At the PBEsol level, tetragonal PdHf2 in No. 139 (cell parameters taken from Hf2Cu) shows a resistivity at 300 K of 20.3 μΩ cm.
According to r2SCAN+rVV10, chalcopyrite InLiTe2 has a density of 4.79 g/cm³, an energy above competing phases of -46 meV/atom and a cohesive energy of 3.07 eV/atom. Measurements on InLiTe2 (I-42d) find a density of 4.87 g/cm³ (tetragonal).
According to PBE+D3(BJ), a sheet of NbSnS4 in P2/m (2 layers) has a cleavage energy of 0.42 J/m².
According to r2SCAN+U, rhombohedral MnAgCl4 in No. 148 has a density of 3.43 g/cm³.
According to PET-MAD corrected by r2SCAN, by classical dynamics at 300 K, cubic Ta2BaO6 in No. 225 (temperature: 1200) has a linear thermal expansion at 300 K in dynamics under a potential corrected by DFT of 6.6 10⁻⁶/K.
At the PET-OMAD-S (machine-learned potential) level, hexagonal InLaGe in No. 194 shows a lowest optical phonon at the zone centre (negative if imaginary) of -60.98 cm⁻¹.
At the r2SCAN+D3 level, CaOsCdH6 in F-43m shows a volume of 9.5 Å³ per atom.
At the r2SCAN+rVV10 level, orthorhombic Cr2S2BrCl in No. 25 shows a density of 3.72 g/cm³, an energy above competing phases of 2 meV/atom and a cohesive energy of 3.92 eV/atom.
At the Boltzmann equation in PET-MAD, on a structure that the potential relaxed and DFT didn't level, trigonal ZrHfSe4 in No. 164 (temperature: 300) shows a mean lattice thermal conductivity at 300 K by the Boltzmann equation in a learned potential of 6.47 W/(m K), a lattice thermal conductivity in its best direction at 300 K by the Boltzmann equation in a learned potential of 9.46 W/(m K), a lattice thermal conductivity in its worst direction at 300 K by the Boltzmann equation in a learned potential of 0.49 W/(m K), a ratio of the best direction's lattice thermal conductivity to the worst's at 300 K by the Boltzmann equation in a learned potential of 19.17, a mean lattice thermal conductivity with one isotope of each element at 300 K by the Boltzmann equation in a learned potential of 6.55 W/(m K) and a mean width of the phonons, as a share of their frequency, at 300 K by the Boltzmann equation in a learned potential of 2.7 %.
According to r2SCAN, orthorhombic CuAc in No. 62 has a volume of 27.7 Å³ per atom.
At the HSE06@PBE level, a (100)-oriented tetragonal AlGa4N5 surface in No. 82 (slab thickness = 10.6 Å) shows a computed band gap of 0.59 eV. When Al0.2Ga0.8N (alloy, wurtzite, P63mc) is measured, the band gap is 3.88 eV (film, 295 K, optical transmission).
At the r2SCAN with spin-orbit coupling level, rhombohedral AgLiGe2Te3 in No. 160 shows a valley splitting of the valence edge in r2SCAN of 48 meV.
According to r2SCAN+D3(BJ), a (0001)-oriented alpha-quartz SiO2 surface (slab thickness = 10.9 Å) has a surface ionization energy of 8.69 eV. In the lab, SiO2 (amorphous) shows a surface ionisation energy of 9.4 eV.
At the r2SCAN level, trigonal Cu4KSe4 in No. 164 shows a net moment of 0.00 μB per atom.
At the HSE06 with spin-orbit coupling level, monoclinic Pb2PoO6Te in No. 4 shows a band gap with spin-orbit coupling in HSE06 of 3.07 eV, a spin splitting at the valence edge in HSE06 of 68 meV, a spin splitting at the conduction edge in HSE06 of 132 meV, a Rashba coefficient of the conduction edge in HSE06 of 1.04 eV Å, a share of the conduction edge's spins on one axis in HSE06 of 72 % and an overall share of the conduction edge's spins on one axis in HSE06 of 66 %.
At the r2SCAN level, LiNb2CS2 in P-3m1 shows a density of 5.17 g/cm³, a cohesive energy of 5.85 eV/atom and a states at Fermi level of 0.224 per eV per atom.